Computed values

monoclinic Ca4Mg2As2BiSb (space group Cm), +1% uniaxial strain along [001], other dimensions held
functional: SevenNet-0 (machine-learned potential)
energy difference ΔE with respect to the unstrained lattice: 0.450 meV atom⁻¹
stress along the uniaxial loading direction (positive for tension): 0.507 GPa

orthorhombic gadolinium monosilicide (space group Pnma)
functional: HLE17
total magnetic moment per atom: 3.74 μ_B/atom
expt.: saturation moment per atom = 3.65 μB (single crystal, in a saturating field, 4.2 K, pulsed-field magnetization up to 40 T)